Computed values

## InN, +1.5% isotropic strain within the (0001) plane
PBEsol results
remark: doubtful: the gap is so narrow that the bands may be crossed or inverted
computed smallest direct gap: 0.046 eV
experimental value: unstrained InN (P63mc): band gap 0.7 eV (approximate)

## AsHfRbSe in #59
r2SCAN results
volume: 32 Å³ per atom

## Sr4SbTe2Cl in I4/mmm, -1.2% biaxial strain in the (100) plane
rVV10 results
computed band gap: 0.9 eV

## ZrGeO4 in I41/a, +1.6% biaxial strain in the (100) plane
PET-OMAD-S (machine-learned potential) results
energy relative to the unstrained cell: 5.750 meV/atom
mean in-plane stress, positive in tension: 5.386 GPa

## Nd2SnTe in #141
HSE06 results
formation energy: -1.4 eV per atom

## Ni7Th2 in #166
r2SCAN results
volume: 14 Å³ per atom

## C16H22N8O in #5
r²SCAN+rVV10 results
electrons per atom (filled shells, N 2p): 3.6
band centre from the valence band top (filled shells, N 2p): -5.19 eV

## amorphous La57Hf22Zr16Si5 oxynitride with 16% N
r²SCAN with HSE06's shift results
remark: a learned potential made the glass
computed Tauc gap: 3.765 eV
refractive index at 633 nm: 2.157

## N2YZr in #166
r2SCAN results
volume: 13 Å³ per atom

## CrSe4Te in #13
r²SCAN+rVV10 results
barrier to sliding: 2.67 meV/Å²
barrier to sliding, at the harder gap if there are two: 2.67 meV/Å²

## AlB2-type B2Sc in #191
r²SCANh results
bulk modulus: 200 GPa
experimental value: bulk modulus 196 GPa (powder, high-pressure X-ray diffraction)

## Bi2S6Sr in #162
HSE12 results
computed band gap: 1.0 eV

## K2PdPoSe in #44
HSE06 with spin-orbit coupling results
spin splitting at the conduction edge in HSE06: 226 meV
valley splitting of the valence edge in HSE06: 0.000 meV
excess of the least direct gap over the band gap with spin-orbit coupling in HSE06: 1.12 eV

## Al2BaHg2Sc in #164
SevenNet-l3i5 (machine-learned potential) results
remark: without LO-TO splitting
highest zone-center phonon: 215 cm⁻¹

## BaMoO6P in #149
PBEsol results
remark: not the ground state
lowest optical phonon at the zone centre (negative if imaginary): 92.60 cm⁻¹

## Cs3PmV2O8 in P-3m1
HSE06 results
remark: 4f levels left out
computed least direct gap: 5.04 eV